DFT results

double perovskite BiNaCs2Cl6 by DFT-HSE06 => computed least direct gap 4.87 eV, computed band gap with spin-orbit coupling 3.72 eV; vs experiment: optical gap = 3.1 eV (powder, diffuse reflectance)
PuSi (Pnma) by DFT-r2SCAN => bulk modulus 79 GPa
PbTi3O7 (P21/m), electrons by HSE06 + SOC => Seebeck coefficient at 900 K (doping 1e+18 per cm³) -803 μV/K, Seebeck coefficient at 900 K (doping 1e+19 per cm³) -604 μV/K, Seebeck coefficient at 900 K (doping 1e+20 per cm³) -406 μV/K, Seebeck coefficient at 900 K (doping 1e+21 per cm³) -209 μV/K
trigonal tantalum titanium tungsten carbide (Ta2TiWC2) (P3m1, #156) by PBEsol+DMFT => largest lasting moment of a d shell in the paramagnet 0.000 μB, largest instantaneous moment of a d shell 1.524 μB, mass enhancement of the quasiparticles 1.032
Ta2Ru3Zn2 (I4/mmm), (001) surface by the study of adsorption in HSE06+D4 (starting from r²SCAN's structures) => adsorption energy of O by HSE06+D4 0.84 eV
tetragonal yttrium nickel rhodium silicide (YNiRhSi2) (I-4m2, #119) by DFT-r2SCAN => electrons per atom (filled shells, Si 3p) 2.9, band centre from the Fermi level (filled shells, Si 3p) -3.90 eV
orthorhombic yttrium molybdenum carbide (Y5Mo2C7) (Cmmm, #65) by DFT-r2SCAN => reflectance (450 nm) 41 %, reflectance (550 nm) 43 %, reflectance (633 nm) 41 %, reflectance (650 nm) 40 %
orthorhombic barium manganese selenide (Ba2MnSe3) (Pnma, #62) by r²SCAN+rVV10 => density 5.22 g/cm³, energy above competing phases -36 meV/atom, cohesive energy 4.61 eV/atom
cristobalite-like GeSe2 (I-42d), N on Se's site by r²SCAN+rVV10 with HSE06 band edges (remark: further charges may be stable) => transition level above valence band (0/-1) 0.55 eV, transition level below conduction band (0/-1) 1.82 eV
orthorhombic Mn2SO5H2 (Pnma, #62) by r²SCAN+U => computed least direct gap 4.05 eV
Sb2Te2Se(0001) (R-3m)/SrV2O6(100) (Pnma) heterojunction by r²SCAN+rVV10 with HSE06 band edges => valence offset (film less substrate) 3.87 eV, conduction offset (film less substrate) -0.126 eV
orthorhombic GdSbO3 (Pnma, #62) by DFT-r2SCAN => shear modulus 26 GPa, Young's modulus 73 GPa